At the r2SCAN with spin–orbit coupling level, CoPt$_2$Zn [I4/mmm] shows a spin magnetization of 0.49 T.
At the r2SCAN with spin–orbit coupling level, Ti$_4$WCo$_3$ [P4/mmm] shows a spin magnetization of 0.22 T.
At the r2SCAN with spin–orbit coupling level, MgTi2CrIr2Al2 [P-4m2] shows a spin magnetization of 0.10 T.
At the r2SCAN with spin–orbit coupling level, NbFe4Zn [F-43m] shows a spin magnetization of 1.09 T.
According to r2SCAN with spin–orbit coupling, Fe3Cu [Cmmm] has a spin magnetization of 2.01 T.
At the r2SCAN with spin–orbit coupling level, Hf$_2$Co$_{12}$Si$_7$ [P$\bar{6}$] shows a spin magnetization of 0.25 T.
According to r2SCAN with spin–orbit coupling, hexagonal Laves phase FeBe$_2$ has a spin magnetization of 0.96 T. Measurements on it find a saturation moment per atom of 0.6467 μB (5 K, magnetization).
According to r2SCAN with spin–orbit coupling, Bi$_2$MnF$_{12}$ [P1] has a spin magnetization of 0.17 T.
According to r2SCAN with spin–orbit coupling, YFe3Co2 [P6/mmm] has a spin magnetization of 1.45 T.
At the r2SCAN with spin–orbit coupling level, NaMg$_2$VF$_8$ [Cmmm] shows a spin magnetization of 0.17 T.
According to r2SCAN with spin–orbit coupling, Mn$_4$Ni$_8$Ga$_3$Ge [R$\bar{3}$m] has a spin magnetization of 1.14 T.
At the r2SCAN with spin–orbit coupling level, YNi$_{11}$Si [C2/m] shows a spin magnetization of 0.39 T.
According to r2SCAN with spin–orbit coupling, LuCrOS$_2$ [C2/m] has a spin magnetization of 0.46 T.
At the r2SCAN with spin–orbit coupling level, ZrFeAl [Amm2] shows a spin magnetization of 0.12 T.
According to r2SCAN with spin–orbit coupling, VFeCo$_2$ [P4/mmm] has a spin magnetization of 0.74 T.
At the r2SCAN with spin–orbit coupling level, CrNiRuGa [F$\bar{4}$3m] shows a spin magnetization of 0.70 T.